When a (01-15) slab of ZnGe2Se in R3m is calculated with r2SCAN+rVV10 (remark: may be polar), the surface formation energy is 0.95 J/m².
When BaBi2HfO6 in R3 is calculated with PBEsol (remark: doubtful), the mh* (harmonic average over directions) is 1.709 m₀.
We ran HSE06 on Au on Si's site next to Te on Si's site in diamond cubic Si in Fd-3m (remark: shallow levels aren't counted) and found that its most positive stable charge state is 1 e and its minimum stable charge is -1 e.
When a (110) slab of C15b Laves phase CaMgNi4 is calculated with r2SCAN, the surface formation energy is 1.52 J/m².
When MoRu2Ni in P4/mmm is calculated with MACE-MPA-0 (machine-learned potential), the elastic stiffness constant C44 is 152.5 GPa, the Poisson's ratio (Hill) is 0.307, the speed of sound (longitudinal, polycrystalline) is 6.465 km/s, the vt (polycrystal) is 3.414 km/s and the elastic Debye temperature θD is 477.3 K.
We ran r2SCAN on LaYPdCu in Amm2 and found that its L* (CIELAB colour) is 76, its CIELAB a* is 0.00, its yellowness (b*) is 9 and its chroma (C*ab) is 9.
When CaAl2GaSi in I4mm (using the BaAl2GaSi cell parameters) is calculated with PBEsol, the near-Fermi-level density of states (DOS, window half-width ≈ 0.2 eV) is 0.410 states/eV per atom.
We ran HSE06 on KNa2LiRh2O6 in C2/m and found that its calculated bandgap is 1.53 eV.
We ran r2SCAN on ordered YSe0.2S0.8 in C2/m and found that its N_4d(EF) of Y in states/(eV·Y atom) is 0.75, its N_4p(EF) of Se in states/(eV·Se atom) is 0.081 and its N_3p(EF) of S in states/(eV·S atom) is 0.075.
We ran r2SCAN on Ba3In2O6 in I4/mmm and found that its cell length a is 4.207 Å, its length of lattice vector c is 21.65 Å, its density is 6.392 g cm⁻³ and its average distance from each atom to its closest neighbor is 2.255 Å. In experiments on it, a = 4.187, c = 21.704 Å (diffraction).
We ran r2SCAN on HfNi4Ga in F-43m and found that its density of states at the Fermi energy is 0.62 per eV per atom.
When Sr2Ca2Sb2O in I4/mmm is calculated with r2SCAN+rVV10 (remark: without LO-TO splitting), the highest optical phonon frequency at Γ is 300 1/cm.